Computed values

[HSE06] KH2PO2 (C2/c): calculated band-gap energy = 6.80 eV
[PBEsol] Co4TaZr (F-43m), Ir substitutional on Co, 1 out of 16: density of states within about 0.4 eV of the Fermi energy = 1.323 states/eV per atom, electron spin polarization in an energy window around EF = -14.50 %, total spin moment ms of the cell = 5.873 μB, highest spin moment of any atom = 0.467 μB
[r2SCAN] VCr4CuSe8 (F-43m): effective mass of electrons = 1.70 m0
[r2SCAN+U+rVV10] SrMnInBr5 (C2/c): effective mass of holes in a direction inclined at 9° to [101] = 3.2 m0, mh* along b = 3.6 m0, effective mass of holes in a direction inclined at 3° to [10−1] = 24 m0
[DD-RSH-CAM] Nb2Bi2SrO9 (Cmc21), Li substitutional on Sr: donor level (0/+) above Ev = 1.29 eV, donor level (0/+) below Ec = 3.04 eV, acceptor level (-/0) above Ev = 1.46 eV, acceptor level (-/0) below Ec = 2.87 eV
[r2SCAN] Co5MnHf6 (Cmmm): nearest-neighbour bond length d(Hf–Co) = 2.72 Å, nearest-neighbour bond length d(Hf–Mn) = 2.72 Å
[r2SCAN+rVV10 with HSE06 band edges] Bi(0001) on SiO2(110) (rutile structure): electron barrier height = 2.88 eV
[r2SCAN+rVV10] UKSe4 (C2/m): magnetic moment per atom = 0.00 μB/atom
[r2SCAN] ZrSiO4 (I41/amd), pair made of a F substitutional on O and an Y substitutional on Zr: metastable acceptor level (-/0) above Ev = 5.30 eV
[OFR2] MgP4O8 (P-1) (remark: doubtful): effective mass of electrons = 7.24 m0
[r2SCAN] Tb5Au2Bi (I4/mcm): Bi 6p PDOS per atom integrated over occupied states = 3.8, centroid of the occupied Bi 6p PDOS (EF = 0) = -2.91 eV
[r2SCAN + SOC] AuBaSb (P63/mmc), p-type conduction (remark: The undoped crystal's own electrons and holes change the coefficient by 10 μV/K or more up to 10²⁰ per cm³ at 300 K, up to 10²⁰ at 600 K and up to 10²⁰ at 900 K, and the second set's often at heavier doping and lower temperature too. Those values, of which some even have their sign reversed, hang on the overlap, and on giving electrons and holes the same relaxation time. r2SCAN can close a real gap): largest ratio of power factor to scattering time at 300 K = 2.9 ×10¹⁰ W/(m K² s), largest ratio of power factor to scattering time at 600 K = 9.1 ×10¹⁰ W/(m K² s), largest ratio of power factor to scattering time at 900 K = 20 ×10¹⁰ W/(m K² s)
[r2SCAN] PtCoB (Fdd2): absolute value of eQV_zz/h at the boron nucleus = 0.213 MHz, B NQR frequency ν_NQR (highest line) = 0.115 MHz
[r2SCAN+rVV10] Pm-3m TlBr(110) on P-3m1 La2O3(0001): work of interfacial separation = 0.52 J m-2, shortest nearest-neighbor distance across the interface = 2.51 Å, interfacial dipole energy = 0.28 eV
[r2SCAN+rVV10 shifted to the HSE06 gap] C10H13Cl3CoN4 (Cc): refractive index extrapolated to infinite wavelength = 1.73, electronic contribution to the dielectric constant = 3.01, index of refraction at 589 nm = 1.77, static electronic birefringence = 0.287, optical birefringence at 589 nm = 0.314, Abbe no. = 29
[PBEsol] NbS2 (I4/m): ρ = 4.08 g/cm3, decomposition energy ΔEd (compound minus competing phases) = 119 meV/atom, electronic DOS g(EF) = 0.64 per eV per atom; vs expt.: NbS2 (phase not stated): density 4.6 g/cm³
[r2SCAN] Bi2TiO5 (Cmc21): average vibrational frequency of the bismuth atoms = 102 cm^-1, average vibrational frequency of the titanium atoms = 373 cm^-1, average vibrational frequency of the oxygen atoms = 374 cm^-1
[DD-RSH-CAM] BiTeO4 (C2), Te monovacancy: double donor level (+/2+) above Ev = 1.01 eV, double donor level (+/2+) below Ec = 3.47 eV, double acceptor level (2-/-) above Ev = 2.58 eV, double acceptor level (2-/-) below Ec = 1.90 eV
[r2SCAN+rVV10] HgPrCsSe3 (Cmcm), T/K = 300: frequency at 50% cumulative lattice thermal conductivity = 28 cm^-1, frequency at 90% cumulative lattice thermal conductivity = 84 cm^-1
[r2SCAN] SnPN3 (P21), (100) facet: VBM depth below vacuum = 6.72 eV
[r2SCAN] erbium/SiGe (001) stack: interface energy = -3.00 J m-2
[r2SCAN] TiAlN2 (P4/mmm): reflectivity for light of wavelength 450 nm = 13 %, reflectivity for light of wavelength 550 nm = 12 %, reflectivity for light of wavelength 633 nm = 68 %, reflectivity for light of wavelength 650 nm = 76 %
[r2SCAN+rVV10] C6H9NO6 (Cc): V/N = 8.2 Å^3/atom; vs expt.: volume 8.66 Å³/atom (294 K, diffraction)
[M06-SX] InGaBi2 (P3m1): calculated band-gap energy = 0.00 eV